Simulation summary

Ti₂VIr [P4₂/mmc] was studied in r²SCAN, where its volume per atom equals 15 Å³/atom. La₆ZnGe₂ [Immm] was studied in r²SCAN, where its volume per atom equals 31 Å³/atom. Within MACE-MPA-0 (machine-learned potential), Ti₃MoIr₂ [Cmmm] (biaxial ε∥ = -1%, (001) plane) is found to have a volume per atom of 15 Å³/atom. TiMo₂Sn [Ama2] was studied in r²SCAN, where its volume per atom equals 17 Å³/atom. Within PET-MAD-S 1.6 (machine-learned potential), FrCs₃Br₄ [Cmmm] is found to have a volume per atom of 50 Å³/atom. Within r²SCAN, Ho₂NiSi [P2₁/m] is found to have a volume per atom of 21 Å³/atom. Na₆OSe₂ [P-3m1] was studied in r²SCAN, where its volume per atom equals 20 Å³/atom. Within r²SCAN+rVV10, C₇H₇N₂NdO₈ [P-1] is found to have a volume per atom of 10 Å³/atom. Within r²SCAN, NiSiAsP₂ [Cm] is found to have a volume per atom of 16 Å³/atom. Eu2B5O9Cl [Pnn2] was studied in r²SCAN, where its volume per atom equals 12 Å³/atom. Experiment gives Eu2B5O9Cl (Pnn2) a volume of 12.28 Å³/atom (diffraction). strontium nickel niobate [P-3m1] was studied in r²SCAN+U, where its volume per atom equals 13 Å³/atom. LaVF₇ [P2₁2₁2₁] was studied in r²SCAN+U+rVV10, where its volume per atom equals 15 Å³/atom. Within r²SCAN, BaTc₂O₈ [C2/m] is found to have a volume per atom of 16 Å³/atom. Within r²SCAN, Pt₂SnGeSe₂ [P2₁] (biaxial ε∥ = -4.5%, (001) plane) is found to have a volume per atom of 19 Å³/atom. Mo₃Hg [Pm-3n] was studied in r²SCAN, where its volume per atom equals 16 Å³/atom. ZnIn₂Ga [P4/mmm] was studied in r²SCAN, where its volume per atom equals 21 Å³/atom. WSi [P4/nmm] was studied in r²SCAN, where its volume per atom equals 14 Å³/atom. Within GGA-PBEsol, Co2MnGe [Fm-3m] is found to have a volume per atom of 11 Å³/atom. LiHf₂₄Si₁₅ [Imm2] was studied in r²SCAN, where its volume per atom equals 18 Å³/atom. Within r²SCAN, Hf₆Os₅Ag₂ [I4/mmm] is found to have a volume per atom of 17 Å³/atom. Within r²SCAN, Ba₃Zn₂Si₄ [C2/m] is found to have a volume per atom of 26 Å³/atom. Hf₅TiC₆ [C2/m] was studied in r²SCAN, where its volume per atom equals 12 Å³/atom. Within GGA-PBEsol, Hf2FeCu [P4/mmm] is found to have a volume per atom of 16 Å³/atom. Within GGA-PBEsol, SrTaNO2 [Ima2] is found to have a volume per atom of 13 Å³/atom.